amorphous Sn0.78Al0.22O1.89 | r²SCAN+rVV10 (remark: a learned potential made the glass) | volumetric mass density 5.98 g/cm^3
FeZrO4 in I4/mcm | r²SCAN+U | crystal density 5.61 g/cm^3 | energy above the lowest-energy combination of other phases 147 meV per atom
Mn3C2 in #167 | r2SCAN | crystal density 6.57 g/cm^3 | energy above the lowest-energy combination of other phases 61 meV per atom | cohesive energy per atom 4.99 eV per atom | N(E_F) 0.24 per eV per atom
amorphous Nb0.65La0.18Bi0.12Si0.05O2.175 | r²SCAN+rVV10 (remark: a learned potential made the glass) | mass per unit volume 5.296 g/cm^3 | E 68.206 GPa | cation coordination number (mean) 5.984 | bond length (mean) 2.131 Å | energy of formation -2.901 eV per atom
NiBeSi in #129 | r2SCAN | crystal density 4.80 g/cm^3 | cohesive energy per atom 4.61 eV per atom | N(E_F) 0.42 per eV per atom
MnHfMoO7 in #147 | r²SCAN+U+rVV10 | crystal density 5.78 g/cm^3 | energy above the lowest-energy combination of other phases 66 meV per atom
amorphous As2Te3 | r²SCAN+rVV10 (remark: a learned potential made the glass) | volumetric mass density 5.37 g/cm^3
Ca4Pd5PtP6 in #71 | r2SCAN | crystal density 6.28 g/cm^3 | energy above the lowest-energy combination of other phases 21 meV per atom | cohesive energy per atom 4.46 eV per atom | N(E_F) 0.32 per eV per atom
Ta4GaSi in #97 | r2SCAN | crystal density 13.88 g/cm^3 | average distance from each atom to its closest neighbor 2.621 Å | a-axis lattice constant 6.217 Å | c 5.087 Å | average nearest-neighbor distance at the 15-coordinate Ta site 3.038 Å
CaCoRuSi2 in I-4m2 | r2SCAN | crystal density 5.35 g/cm^3 | energy above the lowest-energy combination of other phases 12 meV per atom | cohesive energy per atom 5.14 eV per atom | N(E_F) 0.55 per eV per atom
Ba2CdAs2 in Cmc21 | r2SCAN | crystal density 5.424 g/cm^3 | average distance from each atom to its closest neighbor 2.966 Å | a-axis lattice constant 4.618 Å | cell length b 17.48 Å | c 8.144 Å | average bond length from As to its 2 closest atoms 2.839 Å; vs observed: a = 4.592, b = 17.405, c = 8.053 Å (single crystal, single-crystal X-ray diffraction, on the paper's own axes)
KMg4SbTe3 in P-3m1 | optB86b-vdW | crystal density 3.56 g/cm^3 | energy above the lowest-energy combination of other phases 11 meV per atom
MnP4 in C2/c | r2SCAN | crystal density 3.98 g/cm^3 | energy above the lowest-energy combination of other phases 22 meV per atom | cohesive energy per atom 3.68 eV per atom | N(E_F) 0.02 per eV per atom; vs observed: MnP4 (monoclinic 8-layer (8L), C2/c): density 4.082 g/cm³ (298 K, X-ray density)
Bi2O3 in #62 | r2SCAN | crystal density 10.10 g/cm^3 | energy above the lowest-energy combination of other phases 110 meV per atom | cohesive energy per atom 3.79 eV per atom; vs observed: Bi2O3 (P21/c): cohesive energy 3.61 eV per atom (heats of formation); Bi2O3 (α (bismite), P21/c): density 9.371 g/cm³ (X-ray)
GeS2 in #64, without spin polarization | r²SCAN+rVV10 | crystal density 3.17 g/cm^3 | cohesive energy per atom 3.79 eV per atom; vs observed: GeS2 (orthorhombic, Fdd2): density 2.94 g/cm³ (single crystal); GeS2 (phase not stated): cohesive energy 3.63 eV per atom (heats of formation)
Ba3Bi2NbO9 in #12 | r²SCAN+rVV10 | crystal density 7.42 g/cm^3 | energy above the lowest-energy combination of other phases 10 meV per atom | cohesive energy per atom 5.48 eV per atom